{"compound": "Ca₂₃O₃₂RbTaZr₃", "space_group": "Amm2", "method": "r2SCAN", "cell volume per atom [A^3/atom]": 15}
{"compound": "AuBa₂P", "space_group": "Fm3̄m", "method": "LDA", "lowest zone-center optical phonon frequency (negative if imaginary) [1/cm]": 67.58}
{"compound": "melilite-type Be₂GeLa₂O₇", "method": "r2SCAN", "ΔE_f [eV atom⁻¹]": -3.1}
{"compound": "AlLiMg₂NaO₁₂P₃", "space_group": "Iba2", "method": "HSE06", "calculated bandgap [eV]": 7.1}
{"compound": "MgO₃Zn₂", "space_group": "Immm", "method": "HSE06", "calculated min. direct gap [eV]": 2.297, "experimental value": "MgO3Zn2 (alloy, P63mc): band gap 3.99 eV (film, optical transmission)"}
{"compound": "Zr9Mo4S", "space_group": "P63/mmc", "method": "r2SCAN", "ω_p [eV]": 2.00, "v_F,rms [×10⁵ m/s]": 1.89, "electrical resistivity times electron MFP [×10⁻¹⁶ Ω m²]": 25.5, "minimum unscreened plasma frequency [eV]": 1.74, "maximum plasma frequency [eV]": 2.44, "ρ × λ (best axis) [×10⁻¹⁶ Ω m²]": 17.4}
{"compound": "C28H32Cl2MnN8O2", "space_group": "P-1", "method": "r2SCAN+rVV10", "B_0 [GPa]": 14}
{"compound": "chalcopyrite N₂SiZn", "method": "HISS", "calculated min. direct gap [eV]": 5.488, "direction-averaged hole mass m_h (harmonic mean) [m_e]": 1.107, "G_Hill [GPa]": 138.8, "E_Hill [GPa]": 347.2, "second-order elastic constant C11 [GPa]": 355.2, "second-order elastic constant C12 [GPa]": 156.4}
{"compound": "CuPdSbSe₃", "space_group": "P2₁2₁2₁", "method": "r2SCAN", "b-axis electron effective mass [m_e]": 0.37, "effective electron mass in the a direction [m_e]": 0.40, "electron m* (∥ c) [m_e]": 0.95}
{"compound": "marcasite FeS₂", "space_group": "Pnnm", "system": "+1.5% (001) biaxial strain, out-of-plane dimension fixed", "method": "PET-OMat-S (machine-learned potential)", "E_strained − E_unstrained [meV per atom]": 6.616, "average in-plane normal stress (+ tensile, − compressive) [GPa]": 4.887}
{"compound": "BTa₂", "space_group": "I4/mcm", "method": "LDA", "density of electronic states g(E) within roughly 0.2 eV on either side of the Fermi level [states/eV per atom]": 0.470}
{"compound": "Cd6Ni", "space_group": "R-3", "method": "r2SCAN-L", "density of electronic states g(E) within roughly 0.2 eV on either side of the Fermi level [states/eV per atom]": 0.319}
{"compound": "AgO₃V", "space_group": "R3̄", "method": "r2SCAN shifted to the HSE06 gap", "threshold energy for direct absorption of 1 per micrometer [eV]": 2.78, "calculated absorption edge offset above E_g [eV]": 0.10, "threshold energy for direct absorption of 10 per micrometer [eV]": 3.06, "optical absorption coefficient for vertical transitions at a wavelength of 589 nm [per μm]": 0.00, "limiting efficiency of a 0.5-micrometre-thick solar cell based on the direct absorption spectrum [%]": 7.1}
{"compound": "CoScTe", "space_group": "F4̄3m", "method": "r2SCAN", "cell volume per atom [A^3/atom]": 18}
{"compound": "O₇SbY₃", "space_group": "P1̄", "method": "r2SCAN", "averaged Y self-IFC [N/m]": 229, "averaged Sb self-IFC [N/m]": 592, "averaged O self-IFC [N/m]": 202}
{"compound": "La₄O₇Rh", "space_group": "C2/m", "method": "r2SCAN", "average phonon wavenumber [1/cm]": 265, "Debye temperature from the first moment of the phonon density of states [K]": 509, "largest phonon DOS gap [1/cm]": 28, "vibrational energy at 0 K [meV per atom]": 49.3, "c_V(298 K) [J g⁻¹ K⁻¹]": 0.331}
{"compound": "FFeO", "space_group": "Pmn2₁", "method": "r2SCAN+U and HSE06", "maximum polar-mode LO frequency ω_LO [1/cm]": 771}
{"compound": "GeLa₂O₄Se", "space_group": "Pbcm", "method": "r2SCAN shifted to the HSE06 gap", "threshold energy for direct absorption of 1 per micrometer [eV]": 3.51, "calculated absorption edge offset above E_g [eV]": 0.13, "threshold energy for direct absorption of 10 per micrometer [eV]": 3.71, "optical absorption coefficient for vertical transitions at a wavelength of 589 nm [per μm]": 0.00, "limiting efficiency of a 0.5-micrometre-thick solar cell based on the direct absorption spectrum [%]": 1.4}
{"compound": "Bi₂HgRb₄", "space_group": "R3̄m", "method": "r2SCAN+rVV10", "cell volume per atom [A^3/atom]": 50}
{"compound": "AgBa₄Rh", "space_group": "C2/c", "method": "r2SCAN", "occupation n_5p per Ba atom": 6.0, "occupied Ba 5p band center relative to the Fermi level [eV]": -14.28, "occupation n_4d per Rh atom": 9.1, "occupied Rh 4d band center relative to the Fermi level [eV]": -1.75, "occupation n_4d per Ag atom": 9.9, "occupied Ag 4d band center relative to the Fermi level [eV]": -5.00}
{"compound": "Si2N2O", "space_group": "Cmc21", "system": "F on O's site next to a vacancy of Si", "method": "PBE0", "remark": "the host may rearrange around F_O–v_Si(0); v_Si can rearrange into a lower defect", "association energy for F(O)¹⁺ + Vac(Si)¹⁻ ⇌ (F(O)-Vac(Si))⁰ (positive means attraction) [eV]": 3.87}
{"compound": "BaMnS₅Y₂", "space_group": "I4/mcm", "method": "r2SCAN", "m_h (∥ ab) [m_e]": 2.8, "hole effective mass along [001] [m_e]": 2.0}
{"compound": "B2 CaO", "system": "(221)-oriented surface", "method": "r2SCAN", "surface energy [J/m^2]": 0.3, "experimental value": "CaO (Fm-3m): mean surface energy 1.31 J/m² (298 K, surface enthalpy)"}
{"compound": "As₂PSbZr₄", "space_group": "P6̄m2", "method": "r2SCAN", "electric field gradient (EFG) V_zz at antimony nuclei [×10²¹ V/m²]": -3.10, "EFG asymmetry parameter η at the Sb site": 0.00, "modulus of the antimony nuclear quadrupole coupling e²Qq/h [MHz]": 40.7, "highest-frequency Sb NQR line [MHz]": 12.2, "electric field gradient (EFG) V_zz at arsenic nuclei [×10²¹ V/m²]": 2.09, "EFG asymmetry parameter η at the As site": 0.00}